crystal, symmetry, system, lab value, functional, remark, result
Y2FeSnO7, C2/m, "double counting: following, kelvin: 1200", -, "PBEsol+DMFT at 1200 K, paramagnetic", -, paramagnet's gap by DMFT 1.0 eV; paramagnet's largest lasting local moment along one axis by DMFT 4.5 μB; largest instantaneous local moment along one axis by DMFT 4.59 μB
BaCo2Al9, P6/mmm, "double counting: fixed, kelvin: 600", "BaCo2Al9 (hexagonal BaFe2Al9 type, P6/mmm): band gap 0 eV (metallic, no gap)", "PBEsol+DMFT at 600 K with a fixed double counting, paramagnetic", -, "paramagnet's gap by DMFT 0.0 eV; mass enhancement by DMFT 1.1; electronic heat capacity coefficient γ by DMFT, per formula unit 4.5 mJ/(mol K²); paramagnet's largest lasting local moment along one axis by DMFT 0.0 μB; largest instantaneous local moment along one axis by DMFT 1.29 μB"
Sr2FeRhO6, P4/mmm, "double counting: fixed, kelvin: 600", -, "PBEsol+DMFT at 600 K with a fixed double counting, paramagnetic", -, paramagnet's gap by DMFT 0.0 eV; paramagnet's largest lasting local moment along one axis by DMFT 3.2 μB; largest instantaneous local moment along one axis by DMFT 3.44 μB
V2SbP, Cmcm, "double counting: fixed, kelvin: 600", -, "PBEsol+DMFT at 600 K with a fixed double counting, paramagnetic", -, "paramagnet's gap by DMFT 0.0 eV; mass enhancement by DMFT 1.7; electronic heat capacity coefficient γ by DMFT, per formula unit 18.7 mJ/(mol K²); paramagnet's largest lasting local moment along one axis by DMFT 0.7 μB; largest instantaneous local moment along one axis by DMFT 2.04 μB"
LiNiRh2, Imm2, -, -, "PBEsol+DMFT at 600 K with a fixed double counting, paramagnetic", -, "paramagnet's gap by DMFT 0.0 eV; mass enhancement by DMFT 1.5; electronic heat capacity coefficient γ by DMFT, per formula unit 16.0 mJ/(mol K²); largest instantaneous local moment along one axis by DMFT 1.25 μB; paramagnet's largest lasting local moment along one axis by DMFT 0.2 μB"
NiPd3Zn, I4mm, "u: 6.7, double counting: fixed, kelvin: 600", -, "PBEsol+DMFT at 600 K with U = 6.7 eV and a fixed double counting, paramagnetic", -, paramagnet's gap by DMFT 0.0 eV
MnTcO3, R-3, "double counting: following, kelvin: 600", -, "PBEsol+DMFT at 600 K, paramagnetic", -, paramagnet's gap by DMFT 1.6 eV; paramagnet's largest lasting local moment along one axis by DMFT 4.8 μB; largest instantaneous local moment along one axis by DMFT 4.82 μB
ZrVGe, I4/mmm, "double counting: fixed, kelvin: 600", -, "PBEsol+DMFT at 600 K with a fixed double counting, paramagnetic", -, "paramagnet's gap by DMFT 0.0 eV; mass enhancement by DMFT 1.2; electronic heat capacity coefficient γ by DMFT, per formula unit 5.3 mJ/(mol K²); paramagnet's largest lasting local moment along one axis by DMFT 0.3 μB; largest instantaneous local moment along one axis by DMFT 1.89 μB"
NbFeGe, P-62m, "double counting: fixed, kelvin: 600", -, "PBEsol+DMFT at 600 K with a fixed double counting, paramagnetic", -, "paramagnet's gap by DMFT 0.0 eV; mass enhancement by DMFT 3.5; electronic heat capacity coefficient γ by DMFT, per formula unit 50.5 mJ/(mol K²); paramagnet's largest lasting local moment along one axis by DMFT 1.4 μB; largest instantaneous local moment along one axis by DMFT 2.11 μB"
Na2CrMoS4, P3m1, "double counting: following, kelvin: 600", -, "PBEsol+DMFT at 600 K, paramagnetic", -, paramagnet's gap by DMFT 0.6 eV; paramagnet's largest lasting local moment along one axis by DMFT 3.1 μB; largest instantaneous local moment along one axis by DMFT 3.33 μB
NiF3, R-3, "double counting: following, kelvin: 600", -, "PBEsol+DMFT at 600 K, paramagnetic", -, paramagnet's gap by DMFT 4.1 eV; paramagnet's largest lasting local moment along one axis by DMFT 3.7 μB
PdRuO4, Cmmm, "double counting: following, kelvin: 600", -, "PBEsol+DMFT at 600 K, paramagnetic", -, paramagnet's gap by DMFT 0.0 eV; paramagnet's largest lasting local moment along one axis by DMFT 1.4 μB; largest instantaneous local moment along one axis by DMFT 2.01 μB
NiAs-type manganese(II) oxide, P63/mmc, "u: 6.2, double counting: following, kelvin: 600", MnO (Fm-3m): band gap 3.7 eV, "PBEsol+DMFT at 600 K with U = 6.2 eV, paramagnetic", -, paramagnet's gap by DMFT 3.1 eV; paramagnet's largest lasting local moment along one axis by DMFT 4.8 μB; largest instantaneous local moment along one axis by DMFT 4.84 μB
Li3Ni4MnO8, C2/m, "double counting: following, kelvin: 600", -, "PBEsol+DMFT at 600 K, paramagnetic", -, paramagnet's gap by DMFT 0.0 eV; paramagnet's largest lasting local moment along one axis by DMFT 2.9 μB; largest instantaneous local moment along one axis by DMFT 3.08 μB
MgMnNiGa, F-43m, "double counting: fixed, kelvin: 600", -, "PBEsol+DMFT at 600 K with a fixed double counting, paramagnetic", -, paramagnet's gap by DMFT 0.0 eV; paramagnet's largest lasting local moment along one axis by DMFT 3.2 μB; largest instantaneous local moment along one axis by DMFT 3.35 μB
palladium(III) oxide (Pd2O3), R-3c, "double counting: following, kelvin: 600", -, "PBEsol+DMFT at 600 K, paramagnetic", -, "paramagnet's gap by DMFT 0.0 eV; mass enhancement by DMFT 1.6; electronic heat capacity coefficient γ by DMFT, per formula unit 12.9 mJ/(mol K²); paramagnet's largest lasting local moment along one axis by DMFT 0.3 μB; largest instantaneous local moment along one axis by DMFT 1.24 μB"
CoNi5Rh, Cm, "double counting: fixed, kelvin: 600", -, "PBEsol+DMFT at 600 K with a fixed double counting, paramagnetic", -, "paramagnet's gap by DMFT 0.0 eV; mass enhancement by DMFT 2.1; electronic heat capacity coefficient γ by DMFT, per formula unit 95.5 mJ/(mol K²); paramagnet's largest lasting local moment along one axis by DMFT 1.1 μB; largest instantaneous local moment along one axis by DMFT 1.73 μB"
BaCrO3, P63/mmc, "double counting: following, kelvin: 600", -, "PBEsol+DMFT at 600 K, paramagnetic", -, "paramagnet's gap by DMFT 0.0 eV; mass enhancement by DMFT 3.4; electronic heat capacity coefficient γ by DMFT, per formula unit 30.5 mJ/(mol K²); paramagnet's largest lasting local moment along one axis by DMFT 1.6 μB; largest instantaneous local moment along one axis by DMFT 2.21 μB"
Sr2FeTaO6, I4/m, "double counting: following, kelvin: 600", "Sr2FeTaO6 (alloy, Pnma): band gap 2.08 eV (nanostructure, diffuse reflectance)", "PBEsol+DMFT at 600 K, paramagnetic", -, paramagnet's gap by DMFT 3.3 eV; paramagnet's largest lasting local moment along one axis by DMFT 4.7 μB; largest instantaneous local moment along one axis by DMFT 4.72 μB
MnSi(BO3)2, R-3, "u: 6.8, double counting: following, kelvin: 600", -, "PBEsol+DMFT at 600 K with U = 6.8 eV and no U on the anions, paramagnetic", -, paramagnet's gap by DMFT 4.9 eV; paramagnet's largest lasting local moment along one axis by DMFT 4.8 μB; largest instantaneous local moment along one axis by DMFT 4.86 μB
Mn4Ni4SnAs3, I-42m, "double counting: fixed, kelvin: 600", -, "PBEsol+DMFT at 600 K with a fixed double counting, paramagnetic", -, paramagnet's gap by DMFT 0.0 eV; paramagnet's largest lasting local moment along one axis by DMFT 3.7 μB; largest instantaneous local moment along one axis by DMFT 3.80 μB
SrLaTiO4, I4mm, "double counting: following, kelvin: 600", -, "PBEsol+DMFT at 600 K, paramagnetic", -, "paramagnet's gap by DMFT 0.0 eV; mass enhancement by DMFT 2.3; electronic heat capacity coefficient γ by DMFT, per formula unit 24.6 mJ/(mol K²); paramagnet's largest lasting local moment along one axis by DMFT 0.6 μB; largest instantaneous local moment along one axis by DMFT 1.33 μB"
NbMn2B4, Immm, "double counting: fixed, kelvin: 600", -, "PBEsol+DMFT at 600 K with a fixed double counting, paramagnetic", -, paramagnet's gap by DMFT 0.0 eV; paramagnet's largest lasting local moment along one axis by DMFT 1.7 μB; largest instantaneous local moment along one axis by DMFT 2.49 μB
Sm2VRh3Si4, C222, "double counting: fixed, kelvin: 600", -, "PBEsol+DMFT at 600 K with a fixed double counting, paramagnetic", 4f levels left out; 4f moments left out, "paramagnet's gap by DMFT 0.0 eV; mass enhancement by DMFT 1.7; electronic heat capacity coefficient γ by DMFT, per formula unit 31.6 mJ/(mol K²); lasting local moment by DMFT 1.2 μB; instantaneous local moment by DMFT 2.23 μB"
Co2Rh4GaAl, R-3m, "u: 6.7, double counting: fixed, kelvin: 600", -, "PBEsol+DMFT at 600 K with U = 6.7 eV and a fixed double counting, paramagnetic", -, paramagnet's gap by DMFT 0.0 eV; paramagnet's largest lasting local moment along one axis by DMFT 1.9 μB; largest instantaneous local moment along one axis by DMFT 2.06 μB
BaCo3O6, Cmcm, "double counting: fixed, kelvin: 600", -, "PBEsol+DMFT at 600 K with a fixed double counting, paramagnetic", -, "paramagnet's gap by DMFT 0.0 eV; mass enhancement by DMFT 1.5; electronic heat capacity coefficient γ by DMFT, per formula unit 33.2 mJ/(mol K²); paramagnet's largest lasting local moment along one axis by DMFT 0.3 μB; largest instantaneous local moment along one axis by DMFT 1.25 μB"
cubic Laves phase ZrCo2, -, "double counting: fixed, kelvin: 600", -, "PBEsol+DMFT at 600 K with a fixed double counting, paramagnetic", -, "paramagnet's gap by DMFT 0.0 eV; mass enhancement by DMFT 1.4; electronic heat capacity coefficient γ by DMFT, per formula unit 14.5 mJ/(mol K²); paramagnet's largest lasting local moment along one axis by DMFT 0.3 μB; largest instantaneous local moment along one axis by DMFT 1.50 μB"
FeTi3N3, P4/mmm, "double counting: following, kelvin: 600", -, "PBEsol+DMFT at 600 K, paramagnetic", -, paramagnet's gap by DMFT 0.0 eV
orthorhombic perovskite CaCrO3, -, "double counting: following, kelvin: 600", -, "PBEsol+DMFT at 600 K, paramagnetic", -, "paramagnet's gap by DMFT 0.0 eV; mass enhancement by DMFT 3.5; electronic heat capacity coefficient γ by DMFT, per formula unit 39.6 mJ/(mol K²); paramagnet's largest lasting local moment along one axis by DMFT 1.8 μB; largest instantaneous local moment along one axis by DMFT 2.29 μB"
La2ScMoO6, P21/c, "double counting: following, kelvin: 600", -, "PBEsol+DMFT at 600 K, paramagnetic", -, paramagnet's gap by DMFT 1.3 eV; paramagnet's largest lasting local moment along one axis by DMFT 2.6 μB; largest instantaneous local moment along one axis by DMFT 2.83 μB
FeRhSb, F-43m, "double counting: fixed, kelvin: 600", -, "PBEsol+DMFT at 600 K with a fixed double counting, paramagnetic", -, paramagnet's gap by DMFT 0.0 eV; paramagnet's largest lasting local moment along one axis by DMFT 2.8 μB; largest instantaneous local moment along one axis by DMFT 2.92 μB
CsNi3O6, R-3, "double counting: following, kelvin: 600", -, "PBEsol+DMFT at 600 K, paramagnetic", -, "paramagnet's gap by DMFT 0.0 eV; mass enhancement by DMFT 1.5; electronic heat capacity coefficient γ by DMFT, per formula unit 31.2 mJ/(mol K²); paramagnet's largest lasting local moment along one axis by DMFT 0.5 μB; largest instantaneous local moment along one axis by DMFT 1.26 μB"